Calculated properties

At the HSE06 level, a neutral In-on-Al antisite (next to 4 As) in In5Al2As6Sb (Cm) (28-atom cell) shows a theoretical max. energy gap near E_F of 0.538 eV and a theoretical energy of the lowest unoccupied state relative to the highest occupied state of 0.538 eV. Experimentally, undoped PbO (tetragonal, P4/nmm) has a band gap of 1.9 eV (indirect). At the HSE06 level, lead-site arsenic (As_Pb) in tetragonal lead(II) oxide (1 in 16) shows a theoretical max. energy gap near E_F of 1.766 eV and a theoretical energy of the lowest unoccupied state relative to the highest occupied state of 0.000 eV. At the HSE06 level, calcium-site silver (Ag_Ca) in K2NiF4-type dicalcium silicate (1 in 10) shows a theoretical max. energy gap near E_F of 4.794 eV, a theoretical energy of the lowest unoccupied state relative to the highest occupied state of 0.517 eV, a cell spin magnetic moment of 1 μB and a largest local magnetic moment (spin contribution) of 0.385 μB. At the HSE03 level, selenium-site antimony (Sb_Se) (site 1 of 2) in selenium disulfide (P1) (1 in 12) shows a theoretical max. energy gap near E_F of 1.195 eV, a theoretical energy of the lowest unoccupied state relative to the highest occupied state of 1.195 eV, a cell spin magnetic moment of 1 μB and a largest local magnetic moment (spin contribution) of 0.331 μB. Measurements on undoped Y2O3 (cubic, Ia-3) find a band gap of 5.6 eV. According to PBEsol0, yttrium-site strontium (Sr_Y) (site 2 of 3) in monoclinic yttrium oxide (C2/m) (1 in 12) has a theoretical max. energy gap near E_F of 3.720 eV, a theoretical energy of the lowest unoccupied state relative to the highest occupied state of 2.478 eV, a cell spin magnetic moment of 1 μB and a largest local magnetic moment (spin contribution) of 0.530 μB. In experiments on AgAlS2 (I-42d), the band gap is 3.19 eV (the energy of the direct band-edge exciton, at 300 K, by thermoreflectance spectroscopy, on a single crystal). According to DD-r²SCANH, silver-site tungsten (W_Ag) in silver aluminum sulfide (P3m1) (1 in 9) has a theoretical max. energy gap near E_F of 1.292 eV, a theoretical energy of the lowest unoccupied state relative to the highest occupied state of 1.292 eV, a cell spin magnetic moment of 5 μB and a largest local magnetic moment (spin contribution) of 2.582 μB. As measured, undoped ZnTe (F-43m) has a band gap of 2.3 eV (bulk). At the HSE06 level, zinc-site vanadium in cubic zinc telluride (6.25% V) shows a theoretical max. energy gap near E_F of 1.022 eV, a theoretical energy of the lowest unoccupied state relative to the highest occupied state of 0.680 eV, a cell spin magnetic moment of 3 μB and a largest local magnetic moment (spin contribution) of 2.632 μB. According to TPSSh, Rb3ErP2O8 (P-3m1) (remark: doubtful) has a theoretical max. energy gap near E_F of 4.002 eV. In experiments on undoped GeS2 (amorphous), the optical gap is 3.2 eV (298 K, approximate). According to PBEsol, Mg substituting for Ge (site 1 of 2) in GeS2 (Fdd2) (1 in 12) has a theoretical max. energy gap near E_F of 1.591 eV and a theoretical energy of the lowest unoccupied state relative to the highest occupied state of 0.371 eV. At the r²SCAN level, the neutral gallium vacancy (V_Ga) (next to 3 N) in Ga3Al5N4P4 (Pm) (32-atom cell) shows a theoretical max. energy gap near E_F of 0.589 eV and a theoretical energy of the lowest unoccupied state relative to the highest occupied state of 0.000 eV. According to RS-DDH, MgZn5S4Se2 (P3m1) has a theoretical max. energy gap near E_F of 2.941 eV and a theoretical energy of the lowest unoccupied state relative to the highest occupied state of 2.941 eV. At the SOGGA level, yttrium-site vanadium in CaY2O4 (Cmcm) (1 in 8) (remark: doubtful) shows a theoretical max. energy gap near E_F of 1.930 eV. Experiment gives undoped MgSiP2 (chalcopyrite, I-42d) a band gap of 2.03 eV. According to DD-r²SCANH, magnesium-site rhenium (Re_Mg) in chalcopyrite magnesium silicon phosphide (1 in 16) (remark: doubtful) has a theoretical max. energy gap near E_F of 0.802 eV and a theoretical energy of the lowest unoccupied state relative to the highest occupied state of 0.802 eV. At the HSE12s level, phosphorus-site germanium (Ge_P) (site 2 of 5) in InAl5P5Sb (Cm) (1 in 15) shows a theoretical max. energy gap near E_F of 0.926 eV and a theoretical energy of the lowest unoccupied state relative to the highest occupied state of 0.000 eV. According to HSE06, indium-site ruthenium (Ru_In) in wolframite indium niobate (1 in 4) has a theoretical max. energy gap near E_F of 2.224 eV, a theoretical energy of the lowest unoccupied state relative to the highest occupied state of 2.224 eV, a cell spin magnetic moment of 1 μB and a largest local magnetic moment (spin contribution) of 0.732 μB. At the DSH level, a neutral tellurium-on-selenium antisite (Te_Se) (site 3 of 3) in Mg2Zn4Se3Te3 (Cm) (36-atom cell) shows a theoretical max. energy gap near E_F of 2.785 eV and a theoretical energy of the lowest unoccupied state relative to the highest occupied state of 2.785 eV.